Computed values

CdZn4Se2Te3 (space group Cm) by DFT (PBEsol) (remark: without LO-TO splitting) → highest Γ-point phonon frequency 215 cm^-1
CaPtSiGe2 (space group I4mm), under biaxial strain of +2.4% in the (110) plane by r2SCAN meta-GGA (remark: without LO-TO splitting) → highest Γ-point phonon frequency 359 cm^-1
Ba4AgBi3O12 (space group Im-3m) by r2SCAN meta-GGA (remark: has imaginary modes; without LO-TO splitting) → highest Γ-point phonon frequency 569 cm^-1
Y2CuGa (space group P4/mmm) by DFT (PBEsol) (remark: without LO-TO splitting) → highest Γ-point phonon frequency 161 cm^-1
Na3Eu(CO3)3 (space group Ama2) by r2SCAN meta-GGA (remark: without LO-TO splitting) → highest Γ-point phonon frequency 1553 cm^-1
GaAl3AsBi3 (space group P3m1), same cell size and shape as GaAl3AsSb3 by MACE-MPA-0 (machine-learned potential) (remark: without LO-TO splitting) → highest Γ-point phonon frequency 352 cm^-1
RbAgAsCl6 (space group C2), same cell size and shape as KAgAsCl6 by r2SCAN meta-GGA (remark: without LO-TO splitting) → highest Γ-point phonon frequency 302 cm^-1
Rh2WO6 (space group P42/mnm) by r2SCAN meta-GGA (remark: has imaginary modes; without LO-TO splitting) → highest Γ-point phonon frequency 826 cm^-1
Mg2Cu3S4Te (space group R3m) by r2SCAN meta-GGA (remark: without LO-TO splitting) → highest Γ-point phonon frequency 405 cm^-1
RbGe3NbO9 (space group P-6c2) by r2SCAN meta-GGA (remark: without LO-TO splitting) → highest Γ-point phonon frequency 976 cm^-1 [measured: highest zone-centre phonon 990 cm⁻¹ (powder, Raman)]
MgAg2Al2 (space group C2/m), under 4.5 GPa by r2SCAN meta-GGA (remark: without LO-TO splitting) → highest Γ-point phonon frequency 364 cm^-1
BaScGeF (space group P4/nmm) by SevenNet-0 (machine-learned potential) (remark: without LO-TO splitting) → highest Γ-point phonon frequency 247 cm^-1
BaCrS2 (space group P4/nmm) by r2SCAN meta-GGA (remark: without LO-TO splitting) → highest Γ-point phonon frequency 336 cm^-1
perovskite cerium scandate by r2SCAN+U (remark: without LO-TO splitting) → highest Γ-point phonon frequency 660 cm^-1
europium(II) chloride fluoride (space group P4/nmm) by r2SCAN meta-GGA (remark: without LO-TO splitting) → highest Γ-point phonon frequency 314 cm^-1
In3AlBi4 (space group P-4m2) by DFT (PBEsol) (remark: without LO-TO splitting) → highest Γ-point phonon frequency 269 cm^-1
LuNi2Si2 (space group I4/mmm), +2% uniaxial strain along [100] by r2SCAN meta-GGA (remark: without LO-TO splitting) → highest Γ-point phonon frequency 428 cm^-1
Cd3Be2S4Se (space group R3m) by r2SCAN meta-GGA (remark: without LO-TO splitting) → highest Γ-point phonon frequency 627 cm^-1
Sb4S4I3Cl (space group Cm) by rVV10 (remark: without LO-TO splitting) → highest Γ-point phonon frequency 252 cm^-1
Zr2RuIn (space group P4/mmm), under 16 GPa by r2SCAN meta-GGA (remark: without LO-TO splitting) → highest Γ-point phonon frequency 235 cm^-1
ScNbO4 (space group Cmc21) by HSEsol (remark: without LO-TO splitting) → highest Γ-point phonon frequency 987 cm^-1
strontium zincate (space group P3121) by HISS (remark: without LO-TO splitting) → highest Γ-point phonon frequency 670 cm^-1
FeCo2Ni (space group P2/m) by SevenNet-l3i5 (machine-learned potential) (remark: without LO-TO splitting) → highest Γ-point phonon frequency 281 cm^-1
CaScLiS3 (space group C2/m) by r2SCAN meta-GGA (remark: without LO-TO splitting) → highest Γ-point phonon frequency 440 cm^-1
rocksalt scandium monosulphide (space group Fm-3m), +3.6% uniaxial deformation along [110], cell otherwise fixed by PET-OMat-S (machine-learned potential) (remark: without LO-TO splitting) → highest Γ-point phonon frequency 307 cm^-1
NiMnCr2O6 (space group R3) by r2SCAN+U (remark: without LO-TO splitting) → highest Γ-point phonon frequency 656 cm^-1
Sr3C3Te (space group P-6m2) by r2SCAN meta-GGA (remark: without LO-TO splitting) → highest Γ-point phonon frequency 1680 cm^-1
B20 PtAl, uniaxially strained by +1.2% along [111] by MEAM (force field) (remark: without LO-TO splitting) → highest Γ-point phonon frequency 437 cm^-1
beta-CoGa, strained +2.25% in shear between [001] and [110] by optB88-vdW (remark: without LO-TO splitting) → highest Γ-point phonon frequency 239 cm^-1
Sr4ZrPb3O12 (space group P-1), +1.6% biaxial (010) strain at constant perpendicular cell length by DFT (PBEsol) (remark: without LO-TO splitting) → highest Γ-point phonon frequency 648 cm^-1
Sc2HfRh2 (space group P-3m1) by r2SCAN meta-GGA (remark: without LO-TO splitting) → highest Γ-point phonon frequency 243 cm^-1
1T-hafnium(IV) selenide (space group P-3m1), uniaxially strained by +1% along [0001] by rev-vdW-DF2 (remark: without LO-TO splitting) → highest Γ-point phonon frequency 215 cm^-1